First-principles data

Mg$_3$IrPd$_2$In$_3$ (space group P$\bar{6}$2m, #189) by r²SCAN => In NQCC (absolute value) 233 MHz, highest nuclear quadrupole resonance frequency of indium 38.5 MHz
niobium disulfide/single-layer WSSe (Se side down) contact by r2SCAN+rVV10 => W$_{ad}$ (unrelaxed) 0.347 J m⁻², monolayer–substrate separation 3.30 Å, work function Φ of the contact 6.29 eV, VL shift on addition of the two-dimensional layer -0.316 eV
orthorhombic CrAs by r2SCAN+D3 => E$_{form}$ -0.42 eV per atom
Rh2O3 (space group Pbcn), at 600 K by r²SCAN => phonon frequency at which cumulative κ$_{lat}$ reaches 50% of the total 112 cm-1, phonon frequency at which cumulative κ$_{lat}$ reaches 90% of the total 216 cm-1
IrSbS$_4$ (space group C2/m, #12), temperature: 300 K by r2SCAN+rVV10 => median group velocity of heat-carrying phonons along the direction of highest thermal conductivity 2.6 km/s, median lifetime of the phonons responsible for heat conduction along the easiest heat-flow direction 28 ps
Fe$_5$Pt$_6$Ge (space group Immm, #71) by r²SCAN => mean atoms-in-molecules (AIM) basin volume for Fe 10.1 Å^3, mean atoms-in-molecules (AIM) basin volume for Pt 17.7 Å^3, mean atoms-in-molecules (AIM) basin volume for Ge 12.2 Å^3
HfNiIrPt (space group Pmmm, #47) by r²SCAN => ε$_2$ at 3 eV excluding the intraband (Drude) term 29, ε$_2$ at 5 eV excluding the intraband (Drude) term 10
ZrW$_2$O$_8$ (space group P2$_1$3, #198), neutral missing W atom, 4a site (0.59, 0.59, 0.59), W-rich conditions by r²SCAN => change in net magnetic moment 0.0 Bohr magnetons
LaYCu2O2S2 (space group P4mm) by r²SCAN => highest electromechanical coupling k² in the thickness-shear mode 18.7 %, maximum effective transverse piezoelectric coefficient e$_{31}$,f 1.34 C m⁻², max. energy harvesting FoM 8.9 GPa
ordered LaNi$_2$Sn$_{0.5}$Ge$_{1.5}$ (space group P$\bar{4}$m2, #115) by r²SCAN => unscreened free-carrier plasma energy ħω_p 4.33 eV, lowest unscreened intraband plasma energy over electric-field directions 3.51 eV, lowest plasmon energy ħω_pl 14.96 eV, localised surface plasmon Q factor (−ε$_1$/ε$_2$) for 633 nm light 0.06, solar absorptance at zero transmittance 45 %, daylight transmission at 10 nm thickness 36 %
Pr$_2$Ni$_3$Ge$_5$ (space group Ibam, #72) by r²SCAN => shear modulus of elasticity 61.8 GPa, Young's modulus E 157 GPa, Poisson's ratio 0.27, theoretical density 7.89 g/cc, bulk modulus −V(∂P/∂V) 113 GPa, elastic anisotropy index Aᵁ 0.15
CuMg$_2$InS$_4$ (space group I$\bar{4}$2m, #121), N dopant on a S site by r2SCAN with HSE06 band edges (remark: further charges may be stable) => zero-phonon line for electron capture in charge state 0 1.39 eV, reorganisation energy λ for electron capture by a centre of charge 0 0.28 eV, avg. phonon energy (e⁻ capture at q = 0) 45 meV, lower bound on the HR factor for electron capture at charge 0 6.3, classical barrier for electron capture by multiphonon emission at a center of charge 0 1.11 eV, E$_{em}$ (radiative e⁻ capture, initial charge 0) 1.11 eV
Ir2Si (space group Pnma) by r²SCAN => average linear TEC at T = 100 K 4.4 ppm/°C, average linear TEC at T = 200 K 6.4 ppm/°C, average linear TEC at T = 300 K 7.0 ppm/°C, average linear TEC at T = 400 K 7.3 ppm/°C, average linear TEC at T = 500 K 7.4 ppm/°C, average linear TEC at T = 700 K 7.6 ppm/°C; vs measured: linear thermal expansion coefficient 9.37 10⁻⁶/K (powder, 298 to 1373 K, high-temperature X-ray diffraction)
Ti$_4$CrAl$_3$ (space group P4/mmm, #123) by r²SCAN => total magnetic moment per atom 0.04 Bohr magnetons per atom
PdPtTeO$_6$ (space group P$\bar{3}$1c, #163) by r²SCAN => E$_{form}$ -0.74 eV per atom
Sc6As2PTe3 (space group C2/m) by r²SCAN => resistivity × MFP, worst axis 55.3 ×10⁻¹⁶ Ω m²